Simulation summary

Crystal & Symmetry & lab value & Functional & Volume per atom [Å3/atom] \\
\hline
MgHf$_{3}$S$_{6}$ & #12 & - & r2SCAN+rVV10 & 19.9 \\
ZrTaN$_{3}$ & #62 & - & DFT-r2SCAN & 10.6 \\
MgHf$_{2}$Pd$_{2}$ & #127 & - & DFT-r2SCAN & 18.9 \\
Cs$_{2}$PuCl$_{6}$ & #164 & volume 32.26 Å³/atom (diffraction) & DFT-PBEsol & 31.5 \\